Simulation summary

Within r2SCAN, orthorhombic CuAgAuZn2 (No. 63) is found to have a Zn 3d PDOS per atom integrated over occupied states of 10 and an occupied Zn 3d band center relative to the Fermi level of -7.82 eV.
Within r2SCAN, rhombohedral RbEuO2 (No. 166) is found to have a V/N of 18.0 Å³/atom. Experimentally, it has a volume of 17.98 Å³/atom (diffraction).